With r²SCAN+rVV10, we obtain for AcPSe (space group I4mm, No. 107) a mean Ac Bader volume of 24.3 Å^3, a mean P Bader volume of 25.1 Å^3 and a mean Se Bader volume of 32.2 Å^3.

With r²SCAN+rVV10, we obtain for ZnInGaSe3S (space group P1) an elastic stiffness C11 of 60.5 GPa, an elastic stiffness C12 of 29.5 GPa, an elastic stiffness C13 of 36.2 GPa, an elastic stiffness C22 of 61.1 GPa, an elastic stiffness C23 of 36.3 GPa and an elastic stiffness C33 of 63.3 GPa.

Calculations on Mg₃WIr₄ (space group P4/mmm, No. 123) with r²SCAN yield an absorption cross section per particle volume (C_abs/V) for a small sphere immersed in water, 400 to 700 nm of 9.7 μm²/μm³ and an absorption cross section per particle volume (C_abs/V) for a small sphere immersed in water, 700 to 1350 nm of 4.4 μm²/μm³.

With PBEsol ΔSCF, scaled to measurement, we obtain for GdLu2H3O3 (space group Pnma) an estimated lowest 4f→5d absorption energy of Ce³⁺ of 2.52 eV.

With M08-SO, we obtain for Pb4AgAuO6 (space group Cmcm) (at 20 GPa) a calculated bandgap of 3.6 eV.

Calculations on Cr₂Ga₃Si (space group Cmcm, No. 63) with r²SCAN yield a max. atomic moment of 2.31 μB, a volume magnetization μ_0M of 0.00 T, a modulus of the electron spin polarization P(E_F) of 0.00 % and a FM stabilisation energy against the most favourable competing order of -121 meV per magnetic atom.

With r²SCAN with spin–orbit coupling, we obtain for n-type carriers in ottemannite Sn₂S₃ (space group Pnma, No. 62) (remark: The undoped crystal's own electrons and holes change the coefficient by 10 μV/K or more up to 10¹⁹ per cm³ at 900 K, and the second set's often at heavier doping and lower temperature too. Those values hang on the gap, and on giving electrons and holes the same relaxation time. r2SCAN usually makes a gap too narrow. HSE06 gives these bands a gap of 1.23 eV) a thermoelectric power (TEP) at room temperature with doping of 1e+18 per cubic centimetre of -613 uV/K, a thermoelectric power (TEP) at room temperature with doping of 1e+19 per cubic centimetre of -415 uV/K, a thermoelectric power (TEP) at room temperature with doping of 1e+20 per cubic centimetre of -221 uV/K and a thermoelectric power (TEP) at room temperature with doping of 1e+21 per cubic centimetre of -55 uV/K.

With HSE06, we obtain for Ca₃Cr₂O₇ (space group Cmc2₁, No. 36) a largest sphere-integrated Cr moment magnitude of 1.63 μB.

Calculations on KAg₂YCl₆ (space group R3, No. 146) with r²SCAN+rVV10 yield a V_zz(K) of 0.78 ×10²¹ V/m², an asymmetry parameter of the electric field gradient at K of 0.00, a K quadrupolar coupling magnitude of 1.14 MHz, a highest nuclear quadrupole resonance frequency of potassium of 0.569 MHz, a V_zz(Y) of -0.22 ×10²¹ V/m² and an asymmetry parameter of the electric field gradient at Y of 0.00.

Calculations on W₃Cr (space group Pm-3n, No. 223) with PET-OMAD-S (machine-learned potential) yield a G_H of 136.7 GPa, a VRH Young's modulus of 354.5 GPa, a c11 of 562.3 GPa, a c12 of 154.8 GPa, a c44 of 104.1 GPa and an isotropic Poisson ratio (VRH) of 0.297.

With r²SCAN, we obtain for MnTa₆C₃S₆ (space group C2/m, No. 12) an unsigned on-site spin magnetic moment (Mn, w/ SOC) of 4.21 μB.

Calculations on CaIn₂Ga₂ (space group I4/mmm, No. 139) with r²SCAN yield an intraband plasma frequency of 4.83 eV, a root-mean-square Fermi velocity of 9.36 ×10⁵ m/s, a ρ_0λ product of 21.3 ×10⁻¹⁶ Ω m², a smallest intraband plasma frequency of 3.28 eV, a maximum plasma energy ħω_p of 5.45 eV and a product of resistivity and electron mean free path along the most favourable axis of 17.6 ×10⁻¹⁶ Ω m².

Calculations on Y₃In (space group Immm, No. 71) with r²SCAN yield a total magnetic moment per atom of 0.0 Bohr magnetons per atom.

Calculations on Cr2PaNpO8 (space group C2) with r²SCAN+U shifted to the HSE06 gap yield a lowest photon energy with direct absorption coefficient α_dir ≥ 1 μm⁻¹ of 3.15 eV, a calculated onset–gap separation (E_onset − E_gap) of 0.23 eV, a lowest photon energy with direct absorption coefficient α_dir ≥ 10 μm⁻¹ of 3.77 eV, an α at 589 nm (direct transitions only) of 0.00 per μm and a photovoltaic efficiency limit of a 0.5 μm film from direct optical transitions of 2.9 %.

Calculations on LiTlSm2S4 (space group Cmcm) with r²SCAN+rVV10 yield a V/N of 24 A^3/atom.

Calculations on interstitial Nb in Sr2NbN3 (space group C2/c) with HSE06 yield a trap level E_t − E_v (3+/5+) of 1.16 eV, a trap depth E_c − E_t (3+/5+) of 2.20 eV, a trap level E_t − E_v (2+/3+) of 1.54 eV, a trap depth E_c − E_t (2+/3+) of 1.82 eV, a trap level E_t − E_v (+/2+) of 1.84 eV and a trap depth E_c − E_t (+/2+) of 1.52 eV.

With r²SCAN, we obtain for AsO₂ (space group C2/c, No. 15) a hole effective mass m_h* at 22° to the [10−1] axis of 1.4 m₀, a m_h* along b of 2.4 m₀ and a hole effective mass m_h* at 21° to the [101] axis of 3.4 m₀.

Calculations on Fd-3m SrPd2(110) on F-43m ZnTe(110) with r²SCAN+rVV10 yield a shortest interatomic distance across the interface of 2.57 angstrom and a potential step due to the interface dipole of -0.72 eV.

Calculations on Sc₂Fe₃Si (space group P6₃/mmc, No. 194) with r²SCAN yield an average 400–700 nm optical absorption per particle volume for a small spherical nanoparticle in water of 14.2 μm² per μm³.

With r²SCAN+rVV10, we obtain for Ag₂CdGeCl₆ (space group R3, No. 146) a conduction-band density-of-states effective mass of 2.0 m₀, a conduction-band effective DOS at room temperature of 7.1e+19 per cm³, an E_CB2 − E_CB1 of 1.05 eV, a hole eff. mass of 1.9 m₀, a hole density-of-states effective mass of 4.1 m₀ and an effective valence band density of states (300 K) of 2e+20 per cm³.

With r²SCAN+rVV10, we obtain for Fm-3m Ag(111) on P42/nmc HfO2(100), fit 4 (remark: this method failed a lab check: work of separation) a work of separation W_sep of 0.978 J m-2.

With PET-MAD-S 1.6 (machine-learned potential), we obtain for NbMoIr₆ (space group P-6m2, No. 187) (+1.6% strain applied along the [1-100] axis) an elastic strain energy of 4.888 meV/atom and a σ (uniaxial, tension positive) of 6.791 GPa.

Calculations on Nb₃Cr (space group R-3m, No. 166) with r²SCAN yield a crystal density of 8.16 g/cm³.

Calculations on Ta₃V₇Si₆ (space group P-62m, No. 189) with r²SCAN yield a ρλ figure of merit along the worst transport axis of 37.6 ×10⁻¹⁶ Ω m² and a current spin polarization of -21 %.